Calculated properties

crystal & space group & case & theory & remark & result \\
\hline
CdBeS2 & Pna21 & - & a hybrid's calculation of manganese's light (HSE06 ΔSCF on r²SCAN+U's structure, scaled to measurement) & - & emission energy E$_{em}$ of Mn²⁺ 2.142 eV \\
Sr4SeS3 & C2/m & Sr vacancy, site 4i at 0.37 0 0.13 & r²SCAN+rVV10 with HSE06 band edges & - & E$_{ZPL}$ (electron capture, initial charge -1) 2.18 eV; Franck–Condon shift for electron capture at charge -1 0.48 eV; average phonon energy ⟨ħω⟩ for electron trapping at a defect of charge -1 22 meV; Huang–Rhys factor S (lower bound, electron capture, q = -1) 22.0; classical NMP barrier (e⁻ capture, initial charge state -1) 1.51 eV; emission maximum assuming radiative electron capture by a center of charge -1 1.70 eV \\
Ge$_{3}$Se$_{2}$Te & P3m1 & - & r²SCAN+rVV10 & - & hole effective mass in the ab plane 0.26 m₀; hole mass parallel to the c-axis 1.0 m₀ \\
InPdRhZn & F$\bar{4}$3m & - & r²SCAN & - & Re ε$_{r}$ at 633 nm wavelength -4.3; imaginary dielectric function ε$_{2}$(633 nm) 15 \\
LuNbO$_{4}$ & P2/c & niobium on the lutetium site ($\mathrm{Nb_{Lu}}$) & r²SCAN with HSE06 band edges & - & ZPL for capture of a valence-band hole (initial charge state +1) 3.05 eV; structural relaxation energy after a defect of charge +1 captures a hole 0.69 eV; average phonon energy ⟨ħω⟩ for hole trapping at a defect of charge +1 80 meV; lower bound to the Huang-Rhys S factor for hole capture at a centre in charge state +1 8.7; classical barrier for nonradiative hole capture in charge state +1 2.01 eV; photoluminescence peak energy for radiative recombination of a valence-band hole with the defect in charge state +1 2.36 eV \\
PdPtS$_{2}$ & Pmmm & - & r²SCAN & - & hole mass parallel to the c-axis 0.37 m₀; hole effective mass along [010] 0.80 m₀; m*$_{h}$,a 1.8 m₀ \\
Gd$_{3}$OTi & P$\bar{4}$m2 & - & PBEsol+DMFT & - & highest long-lived on-site d-electron moment in the paramagnetic (PM) phase 0.601 μB; maximum instantaneous local moment of a d shell 1.752 μB; quasiparticle mass renormalisation 1.304 \\
CrF$_{5}$Zn & C2/c & - & r²SCAN+U & - & convex hull distance ΔE$_{hull}$ 48 meV atom⁻¹; mass density 4.15 g/cm^3 \\
BiNi2InO6 & R3 & - & r²SCAN+U & - & maximum on-site magnetic moment 1.67 μB; saturation magnetization 0.00 T; E(lowest non-FM order) − E(FM) -35 meV per magnetic atom \\
Na2O & P42/mnm & - & GGA-PBEsol & doubtful & frequency of the lowest Γ-point optical mode (negative values denote imaginary frequencies) 73.42 1/cm \\
Ba$_{3}$Sn$_{2}$ & P4$_{3}$2$_{1}$2 & - & HSE06 + SOC & - & S$_{a}$ (undoped, 600 K) -232 μV/K; S$_{a}$ (undoped, 900 K) -124 μV/K \\
Heusler InNi$_{2}$Ti & - & - & r²SCAN & - & atomic volume 14 A^3/atom \\
Ga$_{2}$IrLaRu & I$\bar{4}$m2 & - & PET-OMat-S (machine-learned potential) & - & C44 34.72 GPa; ν$_{H}$ 0.332; polycrystalline longitudinal sound velocity 4.165 km/s; transverse sound velocity v$_{t}$ of the polycrystalline aggregate 2.090 km/s; θ$_{D}$ from the mean sound velocity 260.5 K \\
cementite-type CCr$_{3}$ (010) surface & - & top layer Cr, then CrC & r²SCAN & - & surface formation energy 2.6 J/m2 \\
ClOSc & Pmmn & p-type transport & r²SCAN + SOC & - & absolute Seebeck coefficient S(T = 300 K) at doping level N = 1e+18 cm⁻³ 696 μV/K; absolute Seebeck coefficient S(T = 300 K) at doping level N = 1e+19 cm⁻³ 499 μV/K; absolute Seebeck coefficient S(T = 300 K) at doping level N = 1e+20 cm⁻³ 309 μV/K; absolute Seebeck coefficient S(T = 300 K) at doping level N = 1e+21 cm⁻³ 144 μV/K \\
CuErSi & P6$_{3}$/mmc & - & HSE & 4f levels left out & theoretical E$_{g}$ 0.0 eV \\
BiNa$_{3}$Pu$_{2}$Te$_{6}$ & C2/m & - & r²SCAN+rVV10 & - & main component V$_{zz}$ of the EFG tensor at Bi -8.56 ×10²¹ V/m²; η of the EFG at Bi 0.23; unsigned quadrupole coupling constant (QCC) of Bi 87.4 MHz; frequency of the uppermost Bi NQR line 14.5 MHz \\
Ag$_{4}$MnTe$_{4}$ & I$\bar{4}$2m & - & r²SCAN+rVV10 & - & elastic shear modulus 7.6 GPa; E 21.5 GPa; Poisson's coefficient ν 0.42; mass density 6.49 g/cm^3; bulk modulus 44.7 GPa; elastic anisotropy index Aᵁ 0.66 \\
Ag$_{6}$La$_{5}$Sc & Immm & - & r²SCAN & - & avg. Bader vol. (La) 24.8 Å3; avg. Bader vol. (Sc) 13.1 Å3; avg. Bader vol. (Ag) 29.7 Å3 \\
Cr$_{4}$F$_{12}$Fe & Immm & - & r²SCAN+U & - & density of states at the Fermi level 0.20 per eV per atom \\
Ti4Si3O & Cmmm & - & HSE & - & atomic volume 15 A^3/atom \\
ordered Sr$_{0.5}$Ca$_{0.5}$Se$_{0.5}$S$_{0.5}$ & R3m & T = 600 K & r²SCAN+rVV10 & - & 50% thermal conductivity accumulation frequency 68 1/cm; 90% thermal conductivity accumulation frequency 136 1/cm \\
NaO$_{7}$P$_{2}$Y & P2$_{1}$ & T = 300 K & r²SCAN & - & frequency ω at which the normalized cumulative κ$_{L}$ of 100 nm grains reaches 50% 68 1/cm; frequency ω at which the normalized cumulative κ$_{L}$ of 100 nm grains reaches 90% 397 1/cm \\
Ag$_{4}$Y & I4/m & - & r²SCAN & - & Re ε$_{r}$ at 633 nm wavelength -9.0; imaginary dielectric function ε$_{2}$(633 nm) 21 \\
La$_{2}$P$_{4}$Zn & P$\bar{4}$m2 & - & r²SCAN & - & wavelength of the reflectance dip 600 nm; dip reflectance 31 % \\
RhRuZr$_{6}$ & I4/mmm & (001) plane strained biaxially by -3.6% & HSE & - & theoretical E$_{g}$ 0.0 eV \\
Mn2InAl & P4/mmm & on the lattice of Mn2InGa & r²SCAN & - & total magnetic moment per atom 1.7 μB per atom \\
CuF$_{6}$PbRb & Imma & - & r²SCAN+U & - & convex hull distance ΔE$_{hull}$ 98 meV atom⁻¹; mass density 5.24 g/cm^3; ΔH$_{f}$ (incl. SOC) -2.242 eV per atom \\
B$_{6}$ClK$_{3}$O$_{10}$ & R3m & n-type carriers & r²SCAN + SOC & - & absolute Seebeck coefficient S(T = 300 K) at doping level N = 1e+18 cm⁻³ -415 μV/K; absolute Seebeck coefficient S(T = 300 K) at doping level N = 1e+19 cm⁻³ -223 μV/K; absolute Seebeck coefficient S(T = 300 K) at doping level N = 1e+20 cm⁻³ -74 μV/K \\
Cu$_{4}$InPd$_{15}$ & P4/mmm & - & r²SCAN & - & density of states at the Fermi level 0.99 per eV per atom \\
SrIrIn2Ga2 & Pmma & - & r²SCAN & - & unsigned quadrupole coupling constant (QCC) of In 171 MHz; frequency of the uppermost In NQR line 28.4 MHz \\
Cu6AlSn & P-6m2 & - & r²SCAN & - & avg. Bader vol. (Cu) 13.1 Å3; avg. Bader vol. (Al) 9.1 Å3; avg. Bader vol. (Sn) 16.8 Å3 \\